According to PET-MAD-S 1.6 (machine-learned potential), orthorhombic Y2Zr2PbSb in Imma has a volume of 26.4 Å³/atom.

At the r2SCAN meta-GGA level, monoclinic K4NiPdSe4 in C2/m shows a calculated band gap of 0.77 eV.

According to r2SCAN meta-GGA, tetragonal YAcCo4B4 in P4/mmm has a quadrupole coupling size (Co) of 14.2 MHz and a highest NQR line (Co) of 3.03 MHz.

According to the RPA on the rivals' mixture (on r²SCAN's orbitals), trigonal Mg2CdO3 in P-3m1 has an energy above the rivals' mixture by the RPA of 60 meV per atom.

According to PET-OMAD-S (machine-learned potential), tetragonal CaIrSn3 in I4mm (remark: without LO-TO splitting) has a highest zone-center phonon frequency of 216 cm-1.

At the r2SCAN meta-GGA level, monoclinic ordered Mg0.5Zn0.5SO4 in P21/c shows an energy above hull of 2 meV/atom, a cohesive energy of 4.49 eV/atom and a density of 3.41 g/cm³.

At the PBEsol+DMFT at 600 K with a fixed double counting level, Fe6CoGe in R3m (double counting: fixed, bands: pbesol, kelvin: 600) shows a magnetic ions' share of the states at the poorer edge of the gap by DMFT, taken as 0 if there is no gap or a wide band sets it of 0.00 % and a mean lasting moment of the Fe atoms by DMFT of 1.85 μB.

At the r²SCAN+U level, rhombohedral BaNiCr2O8 in R-3 (absolute temperature 600 K) shows a cubic forces at classical thermal displacements percent of harmonic of 20, a four phonon percent of heat carrying phonons scattering of 17 and a tunnelling percent of conductivity of 26.

According to r²SCAN with spin–orbit coupling, triclinic C20H24N2 in P-1 has a valence spin splitting of 0.00 meV, a valence spin splitting coefficient α of 0.00 eV Å, a conduction spin splitting of 0.00 meV and a conduction spin splitting coefficient α of 0.00 eV Å.

According to DFT (PBEsol), Cu2As in Fm-3m has a density of states within about 0.2 eV of the Fermi level of 0.381 states/eV per atom, a mean Fermi velocity of 8.176 10⁵ m/s, a Drude plasma energy (mean over directions) of 6.835 eV and a resistivity times mean free path, ρλ (mean over directions) of 8.923 10⁻¹⁶ Ω m².

At the DFT (PBEsol) level, tetragonal MnPt4Co5 in P4/m shows a density of 14.88 g/cm³, a mean distance to the nearest neighbour of 2.587 Å, a lattice constant a of 5.878 Å, a lattice constant c of 3.650 Å and a mean distance from the Co site to its 12 nearest neighbours of 2.613 Å.

According to r²SCAN+D3(BJ), a 2D sheet of monoclinic ordered SnS1.6Se0.4 in C2/m (number of layers: 2) has a surface ionization energy of 6.52 eV.

According to r²SCAN with HSE06 band edges, Cl(O) in orthorhombic MgSeO4 (magnesium selenate) in Cmcm (8f site at (0, 0.24, 0.04), in equilibrium with the host's decomposition products) has a formation energy with Fermi level at valence band top (charge +1) of 0.78 eV, a formation energy with Fermi level at valence band top (charge 0) of 3.46 eV and a formation energy with Fermi level at valence band top (charge -1) of 6.57 eV.

At the r2SCAN meta-GGA level, a dilute O solute on N's site in MoN in P63/mmc shows a heat of solution at saturation of 1.48 eV and a change of volume of 1.1 Å³ per solute atom.

At the MS-PBEl level, rhombohedral NbCo in R-3m (remark: doubtful: it includes the strain energy of another functional's geometry) shows an energy relative to the Pmma structure of 262.0 meV/atom.

At the r2SCAN meta-GGA level, rhombohedral Sr3ZnPdO6 in R-3c shows a rms displacement at 298 K (Sr, c) of 0.079 Å, a rms displacement at 298 K (Sr, perpendicular to c) of 0.075 Å, a rms displacement at 298 K (Zn, c) of 0.071 Å, a rms displacement at 298 K (Zn, perpendicular to c) of 0.093 Å, a rms displacement at 298 K (Pd, c) of 0.054 Å and a rms displacement at 298 K (Pd, perpendicular to c) of 0.058 Å.

At the r2SCAN meta-GGA level, cubic Mg4Rh7P6 in Im-3m shows a plasma energy of 2.4 eV, a root mean square Fermi speed of 0.32 ×10⁶ m/s, a states of both spins at Fermi level of 0.30 per eV per atom, an electron phonon coupling lambda of 0.36, a transport electron phonon coupling of 0.38 and a phonon energy below which half of the transport coupling lies of 22 meV.

According to r2SCAN meta-GGA, a dilute Y solute in Cu3Ag in P4/mmm (remark: it replaces Ag) has a heat of solution at saturation of 1.22 eV and a change of volume of 10.5 Å³ per solute atom.

At the r2SCAN meta-GGA level, triclinic RuMo2Se4 in P-1 shows a nearest neighbours (Ru–Se) of 2.48 Å and a nearest neighbours (Mo–Se) of 2.52 Å.

According to r²SCAN+rVV10, triclinic C18H24Au2Cl2N8P2 in P-1 has an electrons per atom (filled shells, N 2p) of 3.3, a band centre from the valence band top (filled shells, N 2p) of -4.18 eV, an electrons per atom (filled shells, H 1s) of 0.7, a band centre from the valence band top (filled shells, H 1s) of -5.67 eV, an electrons per atom (filled shells, Cl 3p) of 5.6 and a band centre from the valence band top (filled shells, Cl 3p) of -2.05 eV.

According to r²SCAN+rVV10, Fm-3m PtSn2(110) on F-43m AlSb(110) (remark: this method failed a lab check: work of separation) has a work of separation of 1.06 J/m².

According to PET-OMAD-S (machine-learned potential), monoclinic MgAg2SiTeSe3 in Cm (ordered, space group Cm, 67% unlike pairs) has a volume of 25.9 Å³/atom.

At the r²SCAN+rVV10 level, trigonal Bi2Te3 (bismuth telluride) in P-3m1 shows a mean on site force constant (Bi) of 73 N/m and a mean on site force constant (Te) of 66 N/m.

According to r2SCAN meta-GGA, Ag2Au4Zn5 in C2/m has a field gradient Vzz (Ag) of 4.50 ×10²¹ V/m² and a field gradient's asymmetry (Ag) of 0.72.

At the HSE06 hybrid DFT level, the (10-14) surface of rhombohedral Al2(SeO4)3 (aluminum selenate) in R-3 (O-terminated, with O and AlO beneath, from the bulk band edges) shows a surface electron affinity of 3.82 eV.

According to PET-OMat-S+D3(BJ) (machine-learned potential), Ba2ZrPdO6 in Fm-3m has a bulk modulus of 151 GPa.

At the r²SCAN+D3(BJ) level, trigonal ordered TlGaS1.5Te0.5 in P3m1 (at a pressure of 0.5 GPa) shows a lattice constant a of 3.888 Å, a lattice constant c of 16.12 Å, a density of 6.074 g/cm³, a mean distance to the nearest neighbour of 2.546 Å, a shortest distance from Ga to its first shell of neighbours of 2.426 Å and a longest distance from Ga to its first shell of neighbours of 2.618 Å.

According to r²SCAN with HSE06 band edges, Va(Al) in cubic ZnAl2S4 (zinc thioaluminate) in Fd-3m (remark: further charges may be stable) has a transition level above valence band (-2/-3) of 1.88 eV and a transition level below conduction band (-2/-3) of 1.55 eV.

According to r²SCAN+rVV10, MgGeAs2(001) grown on AlInAs2(001) [zincblende (100)] has a shortest distance across of 2.45 Å.

According to r2SCAN meta-GGA, the (10-1) surface of monoclinic BiSc3S6 in P21/m (S-terminated, with Sc beneath) has an outer atoms move out from slab middle (S) of 0.28 Å.

At the r2SCAN meta-GGA level, marcasite-type iron diselenide in Pnnm (absolute temperature 300 K) shows a lattice thermal conductivity (a) of 28 W/(m K), a lattice thermal conductivity (b) of 25 W/(m K) and a lattice thermal conductivity (c) of 30 W/(m K). As measured, it has a thermal conductivity of 7.96 W/(m K) (polycrystal, 99.7% dense, 300 K, less the electrons' part, laser flash).

According to r2SCAN meta-GGA, CrNi3Pt in C2/m has a states at the Fermi level of 0.97 per eV per atom.